First-principles data

| compound | space group | measured | method | result |
|---|---|---|---|---|
| ordered Na2AgSb0.5P0.5 | Amm2 | - | HSE06 hybrid DFT | calculated direct band gap 1.18 eV; calculated E_gap with SO coupling 1.12 eV; calculated direct band gap with SOC 1.15 eV |
| Al2TeO6 | P42/mnm | - | r2SCAN+rVV10 | calculated direct band gap 3.09 eV |
| ordered Mg0.5Cd0.5Se | P-4m2 | - | HSE06 hybrid DFT | calculated direct band gap 2.49 eV; calculated E_gap with SO coupling 2.36 eV |
| zinc-blende magnesium telluride | - | band gap = 3.5 eV (quoted in the Experimental column of Table 1), band gap = 3.6 eV | HSE06 hybrid DFT | calculated direct band gap 3.33 eV; calculated E_gap with SO coupling 3.05 eV; calculated direct band gap with SOC 3.05 eV |